First-principles data

Calculations on valence-band holes in Y$_{2}$Si(PO$_{4}$)$_{2}$(P$_{2}$O$_{7}$) (No. 18) with HSE06 with spin–orbit coupling yield a max. power factor/τ (T = 300 K) of 6.8 ×10¹⁰ W/(m K² s), a max. power factor/τ (T = 600 K) of 11 ×10¹⁰ W/(m K² s) and a max. power factor/τ (T = 900 K) of 12 ×10¹⁰ W/(m K² s).
With r2SCAN+rVV10, we obtain for La$_{4}$SnP$_{2}$ (No. 63) a number of electrons in occupied 5d states per La atom of 2.0, a number of electrons in occupied 4f states per La atom of 0.1, a mean energy of the filled lanthanum 4f states measured from the Fermi level of -1.82 eV, a number of electrons in occupied 5s states per Sn atom of 1.4, a mean energy of the filled tin 5s states measured from the Fermi level of -6.76 eV and a number of electrons in occupied 5p states per Sn atom of 3.1.
Calculations on Bi$_{2}$GaSe$_{4}$Cl (No. 12) with r2SCAN+rVV10 shifted to the HSE06 gap yield a 589 nm index of refraction with vibration direction nearly normal to (001) of 3.73, a refractive index at 589 nm for light polarized at 4° to a of 4.25 and a n$_{b}$(589 nm) of 4.27.
With r²SCAN, we obtain for a neutral Ge-on-Pd antisite defect (Ge$_{Pd}$) in IrPdGe$_{2}$ (No. 31) (32-atom cell) an electronic density of states near the Fermi level (within about 0.4 eV) of 0.259 states/eV per atom.
Calculations on BiCrSb$_{14}$Te$_{24}$ (No. 8) (gap: HSE06, wavelength: 589, thickness: 500) with r2SCAN+rVV10 with independent particles and HSE06's gap, where absorption reaches 1 per μm (remark: by direct transitions alone, 0.27 eV above the indirect gap) yield an E(α = 1 μm⁻¹) of 0.72 eV.
With r²SCAN, we obtain for BaAuGa (No. 198) a ⟨V$_{Bader}$⟩(Ba) of 29.4 Å³, a ⟨V$_{Bader}$⟩(Au) of 32.7 Å³ and a ⟨V$_{Bader}$⟩(Ga) of 22.5 Å³.
With r²SCAN, we obtain for Nb$_{3}$Fe$_{8}$Al (No. 160) a ρλ product along the least favorable axis of 21.5 ×10⁻¹⁶ Ω m² and a spin polarization of the current of -15 %.
Calculations on TlCoCrO$_{6}$ (No. 149) with SevenNet-0 (machine-learned potential) yield a bulk modulus K of 100 GPa.
With PBE0, we obtain for ferroelectric LiNbO3 (R3c) an aggregate shear modulus of 65.9 GPa, an aggregate Young's modulus of 166 GPa, a Poisson's ratio (polycrystalline average) of 0.261, an elastic stiffness constant C$_{11}$ of 207 GPa, an elastic stiffness constant C$_{12}$ of 61.0 GPa and an elastic stiffness constant C$_{13}$ of 66.4 GPa. In experiments on LiNbO3 (R3c), the shear modulus is 68 GPa, the Young's modulus is 170 GPa, the Poisson's ratio is 0.261 (trigonal, single crystal, 298 K, Hill average of single-crystal constants, adiabatic, ultrasonic pulse), the C11 is 192 GPa (trigonal ferroelectric, point group 3m, single crystal, 298 K, impedance spectroscopy resonance), the C12 is 53 GPa (single crystal) and the C13 is 75 GPa (single crystal).
Calculations on Y6Si2AsSe3 (C2/m) with r²SCAN yield a ⟨V$_{Bader}$⟩(Y) of 16.0 Å³, a ⟨V$_{Bader}$⟩(Si) of 34.1 Å³, a ⟨V$_{Bader}$⟩(As) of 33.4 Å³ and a ⟨V$_{Bader}$⟩(Se) of 33.1 Å³.
With r2SCAN with spin–orbit coupling, we obtain for SrCoZn (No. 74) a μ₀M_spin of 0.23 T.
Calculations on CeU$_{2}$O$_{6}$ (No. 71) with r2SCAN+U yield a net magnetic moment μ of 0.4 μ_B/atom.
Calculations on Sr$_{2}$ZnInO$_{5}$ (No. 36) with r²SCAN yield a zinc electric field gradient (V$_{zz}$) of 7.05 ×10²¹ V/m², an asymmetry parameter of the electric field gradient at Zn of 0.93, a magnitude of e²qQ/h at the Zn site of 20.8 MHz, a maximum zinc nuclear quadrupole resonance (NQR) frequency of 5.57 MHz, an indium electric field gradient (V$_{zz}$) of 6.96 ×10²¹ V/m² and an asymmetry parameter of the electric field gradient at In of 0.44.
With r2SCAN+rVV10, we obtain for trigallium heptachloride (No. 33) an electron effective mass of 2.70 m0.
Calculations on Mn2Co (Imma) with r²SCAN yield a manganese 3d density of states at the Fermi energy per eV per manganese atom of 0.41 and a cobalt 3d density of states at the Fermi energy per eV per cobalt atom of 0.34.
Calculations on SrCu$_{2}$Au$_{3}$ (No. 191) with r²SCAN yield an absorption cross section per unit volume of a small sphere in water from 400 to 700 nm of 29 μm²/μm³ and an absorption cross section per unit volume of a small sphere in water from 700 to 1350 nm of 4.3 μm²/μm³.
With r²SCAN, we obtain for Ag substituting for Sc in delafossite ScCuO2 (R-3m) (25% Ag) an a of 3.241 Å, a lattice constant c of 17.25 Å, an average of the 6 shortest interatomic distances from the doping site of 2.273 Å and a volume change per atom of 1.957 %.
With r²SCAN, we obtain for TbInO3 (P63cm) an ε$_{s}$ of 13.
Calculations on monoclinic silver orthovanadate with r2SCAN with spin–orbit coupling (remark: The undoped crystal's own electrons and holes change the coefficient by 10 μV/K or more up to 10¹⁸ per cm³ at 900 K, and the second set's often at heavier doping and lower temperature too. Those values hang on the gap, and on giving electrons and holes the same relaxation time. r2SCAN usually makes a gap too narrow. HSE06 gives these bands a gap of 2.03 eV) yield an undoped Seebeck coefficient along the second-best conducting direction at 600 K of -468 μV/K, an undoped Seebeck coefficient along the second-best conducting direction at 900 K of -409 μV/K and an intrinsic Seebeck coefficient along the least conductive principal axis at 900 K of -118 μV/K.
Calculations on FrSeO$_{2}$Cl (No. 11) with r2SCAN+rVV10 yield a volume of 26 A^3/atom.
With HSE06, we obtain for CdTcO$_{4}$ (No. 15) a calculated band gap of 1.6 eV.
Calculations on NaCaBe2(BO3)2F (Cc) with r²SCAN yield a position of the strongest Raman peak of 995 cm⁻¹, a percentage contribution of the strongest mode to the total integrated Raman intensity of 23, a Raman efficiency of the strongest peak of 9.7 ×10⁻⁹ per cm per sr, a Raman efficiency (total) of 43 ×10⁻⁹ per cm per sr and an isotropic average of the electronic dielectric tensor of 2.55.
Calculations on Ba$_{3}$Al (No. 62) with r²SCAN yield a ρλ product along the least favorable axis of 230 ×10⁻¹⁶ Ω m² and a spin polarization of the current of -89 %.
Calculations on Zr2Cu2Ag (P4/mbm) with r²SCAN yield an optical reflectivity R at 450 nm of 52 %, an optical reflectivity R at 550 nm of 47 %, an optical reflectivity R at 633 nm of 50 % and an optical reflectivity R at 650 nm of 51 %.
With r2SCAN+U, we obtain for ramsdellite MnO2 (Pnma) (at 300 K) a median group velocity of heat-carrying phonons along the direction of highest thermal conductivity of 3.9 km/s and a median relaxation time τ of the heat carriers in the direction of maximum thermal conductivity of 16 ps.
Calculations on YAl$_{2}$Si$_{2}$ (No. 164) with r²SCAN yield an rms thermal displacement of Y atoms parallel to c at 298 K of 0.075 Å, a root mean square atomic displacement (Y, ⊥ c, 298 K) of 0.083 Å, an rms thermal displacement of Al atoms parallel to c at 298 K of 0.087 Å, a root mean square atomic displacement (Al, ⊥ c, 298 K) of 0.089 Å, an rms thermal displacement of Si atoms parallel to c at 298 K of 0.082 Å and a root mean square atomic displacement (Si, ⊥ c, 298 K) of 0.080 Å.
With MACE-MPA-0+D3(BJ) (machine-learned potential), we obtain for iron trigallide (No. 136) (-1.5% uniaxial strain along [100]) a volume of 15 A^3/atom. In the lab, unstrained FeGa3 (P42/mnm) shows a volume of 16.12 Å³/atom (diffraction).
With HSE06+D3(BJ), we obtain for C$_{8}$H$_{6}$O$_{4}$ (No. 2) (at 2 GPa) a lowest ω$_{opt}$(Γ) (< 0 if imaginary) of 74.82 cm⁻¹.
With r2SCAN+rVV10 shifted to the HSE06 gap, we obtain for C$_{10}$H$_{9}$ClN$_{4}$S (No. 2) a static index of refraction (electronic only) of 1.88, a high-frequency dielectric constant of 3.52, an optical constant n at 589 nm of 1.96, a long-wavelength refractive-index anisotropy of 0.567, an optical anisotropy Δn (589 nm) of 0.695 and a V$_{d}$ of 11.
With r2SCAN+rVV10, we obtain for Ba$_{2}$ZnSnS$_{5}$ (No. 36) (at 600 K) a median group velocity of heat-carrying phonons along the direction of highest thermal conductivity of 1.5 km/s and a median relaxation time τ of the heat carriers in the direction of maximum thermal conductivity of 3.5 ps.
With Boltzmann equation in PET-OMat, on a structure that the potential relaxed and DFT didn't, we obtain for MgNiO$_{2}$ (No. 123) (temperature: 300) an average phonon linewidth-to-frequency ratio at 300 K from the Boltzmann transport equation with a machine-learned interatomic potential of 1.57 %, a coherence (tunnelling) conductivity normalised to total κ$_{L}$ at 300 K (BTE, MLIP force constants) of 0.98 %, a Γ$_{4ph}$/Γ$_{total}$ of heat-carrying modes (300 K, BTE, ML potential) of 8.2 % and a mean free path above which phonons carry half of the heat at 300 K (Boltzmann transport, machine-learned potential) of 226.7 nm.
With r2SCAN with spin–orbit coupling, we obtain for CsCrGeTe$_{3}$ (No. 11) a magneto-crystalline anisotropy energy density K$_{MCA}$ of 0.20 MJ/m³, an E$_{MCA}$ of 0.25 meV per magnetic atom and a μ₀M_spin of 0.17 T.